When AgO5SmU (P2_1/c) is calculated with r2SCAN, the V/N is 15.0 Å³ per atom.
When ZrPbTeSe6 (Cm) is calculated with MACE-MPA-0 (machine-learned potential), the V/N is 29.8 Å³ per atom.
When alpha-tungstia (P4/nmm) is calculated with WC, the V/N is 13.9 Å³ per atom. Experimentally, WO3 (P4/nmm) has a volume of 13.83 Å³/atom (diffraction).
We ran r2SCAN on C2Cr3Ga (P6_3/mmc) and found that its V/N is 10.9 Å³ per atom.
When alpha-PbO2-type germanium(IV) oxide is calculated with r2SCAN, the V/N is 9.1 Å³ per atom. In experiments on GeO2 (P42/mnm), the volume is 9.21 Å³/atom (diffraction).
When MgPb4S5 (R-3m) is calculated with r2SCAN, the V/N is 24.8 Å³ per atom.
We ran PET-OMAD-S (machine-learned potential) on Ga2MgTi (P4/mmm) (+0.8% uniaxial strain along [001]) and found that its V/N is 16.0 Å³ per atom.
When Au4P2Sr (R-3m) is calculated with HSE06, the V/N is 19.9 Å³ per atom.
We ran r2SCAN on Mo2NiRu (I4/mmm) and found that its V/N is 13.7 Å³ per atom.
When AgNiY2 (P4/mmm) is calculated with r2SCAN, the V/N is 21.4 Å³ per atom.
When Hf2ZrTiO8 (Cmm2) is calculated with PET-OMAD-S (machine-learned potential), the V/N is 11.9 Å³ per atom.
When SrNb2As2 (I4/mmm) is calculated with r2SCAN, the V/N is 22.2 Å³ per atom.
We ran r2SCAN+rVV10 on (XeF2)(N2O4) (P-1) and found that its V/N is 15.2 Å³ per atom.
We ran r2SCAN on Ga7Ir2Sc (I4/mmm) and found that its V/N is 17.0 Å³ per atom.
We ran PBEsol on AuLaSn (P6_3/mmc) and found that its V/N is 25.8 Å³ per atom.
We ran PET-OMat-S (machine-learned potential) on FeNi2Ta (I4/mmm) and found that its V/N is 12.5 Å³ per atom.
We ran LDA on BiCdIS2 (C2/m) and found that its V/N is 25.7 Å³ per atom.
When I3MnRb (P-1) is calculated with r2SCAN+U+rVV10, the V/N is 43.6 Å³ per atom.
We ran PBEsol on As2Pd2Sr (I4/mmm) and found that its V/N is 19.4 Å³ per atom.
When Sm2MnTiO6 (P21/c) is calculated with r2SCAN+U, the V/N is 12.2 Å³ per atom. When it is measured, the volume is 12.14 Å³/atom (diffraction).
When CaSSeSn (I-4m2) is calculated with PBEsol+D3(BJ), the V/N is 24.0 Å³ per atom.
When F2H4K2MgZn (I4/mmm) is calculated with HSE06, the V/N is 12.8 Å³ per atom.
We ran PBE on SbF3 (Ama2) and found that its V/N is 18.4 Å³ per atom. When SbF3 (Ama2) is measured, the volume is 16.76 Å³/atom (diffraction).
We ran r2SCAN on ordered LaP0.5Sb0.5 (R-3m) and found that its V/N is 31.4 Å³ per atom.
We ran r2SCAN on Sc4NBrCl4 (C2/m) and found that its V/N is 20.0 Å³ per atom.
When Li4Ni3O8Sn (C2/m) is calculated with r2SCAN+U, the V/N is 9.1 Å³ per atom.
We ran r2SCAN on LaRuSi2 (Cmcm) and found that its V/N is 19.2 Å³ per atom.
We ran GAM on NbCu3Al2 (P63/mmc) and found that its V/N is 14.1 Å³ per atom.
We ran r2SCAN on Br6NbV (Fm-3m) and found that its V/N is 34.8 Å³ per atom.
When BaCuIrO5 (P-1) is calculated with r2SCAN, the V/N is 13.1 Å³ per atom.
When rock-salt muriate of potash is calculated with BEEF-vdW, the V/N is 33.3 Å³ per atom. Experimentally, KCl (Fm-3m) has a volume of 31.15 Å³/atom (diffraction).
We ran GFN1-xTB (tight binding) on AlB4N5 (I-4) (at 2 GPa) and found that its V/N is 6.8 Å³ per atom.